Calculated properties

[DFT-r2SCAN] TiTaCr [C2/c]: atomic volume = 16 Å³ per atom
[DFT-r2SCAN] YSc2AuC [P4/mmm]: atomic volume = 19 Å³ per atom
[r2SCAN+rVV10] Sr5PbP2 [I4/mcm, No. 140]: atomic volume = 33 Å³ per atom
[DFT-PBEsol] ScTiPd6 [P4/mmm], +2% biaxial strain in the (001) plane: atomic volume = 15 Å³ per atom
[PET-OMAD-S (machine-learned potential)] SrWO4 [P2/c, No. 13]: atomic volume = 14 Å³ per atom
[DFT-r2SCAN] PdNiSi [P4/nmm, No. 129]: atomic volume = 13 Å³ per atom
[PET-MAD-S 1.6+D3(BJ) (machine-learned potential)] SnPtS2Se2 [Cm, No. 8]: atomic volume = 22 Å³ per atom
[DFT-r2SCAN] CsK2CuO2 [I4/mmm, No. 139]: atomic volume = 22 Å³ per atom
[DFT-r2SCAN] Zr7C3N4 [R-3m, No. 166], -1.5% [11-20] uniaxial strain: atomic volume = 12 Å³ per atom
[DFT-r2SCAN] InTiTaO6 [P-31c, No. 163]: atomic volume = 12 Å³ per atom
[rev-vdW-DF2] CuPbMg2O4 [Pmm2, No. 25]: atomic volume = 15 Å³ per atom
[DFT-r2SCAN] Ti3Si4 [Cmcm, No. 63]: atomic volume = 15 Å³ per atom
[DFT-r2SCAN] NpBC [Cmcm, No. 63]: atomic volume = 13 Å³ per atom
[DFT-PBEsol] cubic perovskite BaRuO3 [Pm-3m, No. 221], pressure: 12 GPa (remark: doubtful): atomic volume = 12 Å³ per atom [experiment: BaRuO3 (R-3m) at ambient pressure: volume 13.78 Å³/atom (diffraction)]
[DFT-PBEsol] Sr4Sc2C [I41/amd, No. 141], pressure: 1.5 GPa: atomic volume = 32 Å³ per atom
[DFT-r2SCAN] Mg6AgSn [P4/mmm, No. 123]: atomic volume = 21 Å³ per atom